DFT results

Formula, Space group, Theory, Result, measured
Fe2BrF5, Cmmm, r2SCAN+rVV10, highest magnetic moment on any atom 3.99 μB; μ_0M_s 0.00 T; ferromagnetic stabilization energy relative to the lowest competing magnetic order -143 meV per magnetic atom, -
cubic FeMoO₄, No. 216, DFT (PBE), highest magnetic moment on any atom 3.19 μB; μ_0M_s 0.30 T; absolute spin polarisation at the Fermi level 100 %; ferromagnetic stabilization energy relative to the lowest competing magnetic order 40 meV per magnetic atom, -
monoclinic KNb₂F₆, No. 9, DFT (r2SCAN), highest magnetic moment on any atom 0.73 μB, -
orthorhombic CoSe2, Pnnm, DFT (r2SCAN), highest magnetic moment on any atom 1.12 μB; μ_0M_s 0.22 T; absolute spin polarisation at the Fermi level 100 %; ferromagnetic stabilization energy relative to the lowest competing magnetic order 68 meV per magnetic atom, -
tetragonal Mn₂Si₃, No. 116, DFT (r2SCAN), highest magnetic moment on any atom 2.45 μB; μ_0M_s 0.37 T; absolute spin polarisation at the Fermi level 100 %; ferromagnetic stabilization energy relative to the lowest competing magnetic order 18 meV per magnetic atom, -
monoclinic AgBaF₆, No. 12, DFT (r2SCAN), highest magnetic moment on any atom 0.39 μB, -
UPdGa5, P4/mmm, DFT (r2SCAN), highest magnetic moment on any atom 2.19 μB; μ_0M_s 0.00 T; absolute spin polarisation at the Fermi level 0.0 %; ferromagnetic stabilization energy relative to the lowest competing magnetic order -84 meV per magnetic atom, "ordered moment 0.33 μB (single crystal, for U, neutron diffraction)"
rhombohedral Zr₂Fe₁₄Co₃, No. 166, DFT (PBE), highest magnetic moment on any atom 2.58 μB; μ_0M_s 1.71 T; absolute spin polarisation at the Fermi level 33 %; ferromagnetic stabilization energy relative to the lowest competing magnetic order 34 meV per magnetic atom, -